* Zr2InN in P63/mmc: DFT (r2SCAN) pressure derivative of the highest mode frequency 4.9 cm-1/GPa, Grüneisen constant of the highest-frequency vibration 1.38, γ_min for phonon modes with ω ≥ 50 cm-1 1.38, bulk modulus of elasticity 142 GPa
* La₃SbO₃ in C2/m: DFT (r2SCAN) pressure derivative of the highest mode frequency 6.2 cm-1/GPa, Grüneisen constant of the highest-frequency vibration 1.13, γ_min for phonon modes with ω ≥ 50 cm-1 0.0, bulk modulus of elasticity 85 GPa
* SnSrBaO₄ in Cmcm: DFT (r2SCAN) pressure derivative of the highest mode frequency 10.4 cm-1/GPa, Grüneisen constant of the highest-frequency vibration 1.63, γ_min for phonon modes with ω ≥ 50 cm-1 0.23, bulk modulus of elasticity 117 GPa
* MgCaGe₂O₆ in C2/c: DFT (r2SCAN) pressure derivative of the highest mode frequency 4.2 cm-1/GPa, Grüneisen constant of the highest-frequency vibration 0.51, γ_min for phonon modes with ω ≥ 50 cm-1 0.1, bulk modulus of elasticity 103 GPa
* NiAs-type CrSb in P63/mmc: DFT (r2SCAN) pressure derivative of the highest mode frequency 4.7 cm-1/GPa, Grüneisen constant of the highest-frequency vibration 1.46, γ_min for phonon modes with ω ≥ 50 cm-1 1.46, bulk modulus of elasticity 76 GPa
* ZnBa₂TeO₆ in Fm3̄m: DFT (r2SCAN) pressure derivative of the highest mode frequency 6.4 cm-1/GPa, Grüneisen constant of the highest-frequency vibration 1.21, γ_min for phonon modes with ω ≥ 50 cm-1 0.63, bulk modulus of elasticity 133 GPa; vs measured: ZnBa2TeO6 (12-layer polytype, R-3m): bulk modulus = 108 GPa (powder, synchrotron X-ray diffraction in a diamond anvil cell with neon)
* B2 NiMn: DFT (r2SCAN) pressure derivative of the highest mode frequency 2.8 cm-1/GPa, Grüneisen constant of the highest-frequency vibration 1.61, γ_min for phonon modes with ω ≥ 50 cm-1 1.61, bulk modulus of elasticity 151 GPa
* Dy6FeSb2 in P-62m: r2SCAN+rVV10 pressure derivative of the highest mode frequency 2.4 cm-1/GPa, Grüneisen constant of the highest-frequency vibration 0.74, γ_min for phonon modes with ω ≥ 50 cm-1 0.5, bulk modulus of elasticity 65 GPa
* Al₂Cu₂SeS₃ in C2: DFT (r2SCAN) pressure derivative of the highest mode frequency 7.5 cm-1/GPa, Grüneisen constant of the highest-frequency vibration 1.45, γ_min for phonon modes with ω ≥ 50 cm-1 -0.5, bulk modulus of elasticity 84 GPa
* Sr5V3O12F in P63/m: DFT (r2SCAN) pressure derivative of the highest mode frequency 5.0 cm-1/GPa, Grüneisen constant of the highest-frequency vibration 0.42, γ_min for phonon modes with ω ≥ 50 cm-1 -3.2, bulk modulus of elasticity 76 GPa
* LaZr2F11 in Ibam: DFT (r2SCAN) pressure derivative of the highest mode frequency 8.4 cm-1/GPa, Grüneisen constant of the highest-frequency vibration 1.07, γ_min for phonon modes with ω ≥ 50 cm-1 -8.5, bulk modulus of elasticity 81 GPa
* CaAs₂O₆ in P3̄1m: DFT (r2SCAN) pressure derivative of the highest mode frequency 4.8 cm-1/GPa, Grüneisen constant of the highest-frequency vibration 0.77, γ_min for phonon modes with ω ≥ 50 cm-1 0.29, bulk modulus of elasticity 122 GPa